Within r2SCANh, MgNb2O6 (Pbcn) is found to have a ΔH$_{f}$ of -3.01 eV/atom. Experiment gives it a formation enthalpy of -2576 kJ/mol (powder, DSC heat of reaction of MgO with Nb2O5). Within DFT (r2SCAN), Bi$_{13}$O$_{20}$ (P23, cubic) is found to have a mean atomic volume of 16.7 Å3/atom. Experiment gives Bi13O20 (I23) a volume of 16.32 Å³/atom (diffraction). ZrNbN$_{2}$ (P-6m2, hexagonal) was studied in DFT (LDA), where its density of electronic states g(E) within roughly 0.2 eV on either side of the Fermi level equals 0.377 states/eV per atom. Within DFT (r2SCAN), Zr$_{2}$ScSb (Cmcm, orthorhombic) is found to have a volume-normalized absorption cross section of a small nanosphere in water (400–700 nm) of 15 μm²/μm³ and a volume-normalized absorption cross section of a small nanosphere in water (700–1350 nm) of 6.1 μm²/μm³. N-type conduction in PdK$_{2}$CsF$_{5}$ (P4/mbm, tetragonal) was studied in r2SCAN + SOC (remark: The electrons are so heavy that they may hop rather than move in bands, which the calculation assumes), where its Seebeck coefficient at room temperature and a carrier concentration of 1e+18 cm⁻³ equals -808 uV/K, its Seebeck coefficient at room temperature and a carrier concentration of 1e+19 cm⁻³ equals -609 uV/K, its Seebeck coefficient at room temperature and a carrier concentration of 1e+20 cm⁻³ equals -410 uV/K and its Seebeck coefficient at room temperature and a carrier concentration of 1e+21 cm⁻³ equals -206 uV/K. Nb$_{2}$Ta$_{2}$SrO$_{6}$ (P4/mmm, tetragonal) was studied in DFT (r2SCAN), where its mean atoms-in-molecules (AIM) charge on Sr equals 1.67 e, its mean atoms-in-molecules (AIM) charge on Ta equals 2.02 e, its mean atoms-in-molecules (AIM) charge on Nb equals 1.18 e and its mean atoms-in-molecules (AIM) charge on O equals -1.35 e. AuKBaF$_{6}$ (C2, monoclinic) was studied in HSE03, where its electron effective mass m* equals 4.62 m_0. RbAuBr3 (C2/m) was studied in HSE06 + SOC, where its undoped Seebeck coefficient α at 600 K (scattering rate ∝ DOS) equals -278 uV/K and its undoped Seebeck coefficient α at 900 K (scattering rate ∝ DOS) equals -260 uV/K. The (100) surface of Sr3CaIr2O9 (P21/c) (ending in half a plane of Ca over O and Sr) was studied in DFT (r2SCAN), where its outward shift δz of outer Ca atoms with respect to mid-slab equals -0.17 Å. Pu$_{2}$Si$_{2}$O$_{7}$ (C2/m, monoclinic) was studied in DFT (r2SCAN), where its electron effective mass m* equals 25.00 m_0. Within r2SCAN+rVV10, KBr (Pm-3m, cubic) (at 300 K) is found to have a cutoff frequency for 50% of the phonon heat transport of 59 1/cm and a cutoff frequency for 90% of the phonon heat transport of 91 1/cm. VTi$_{2}$B$_{2}$ (P4/mbm, tetragonal) was studied in DFT (r2SCAN), where its ΔH$_{f}$ equals -0.71 eV/atom.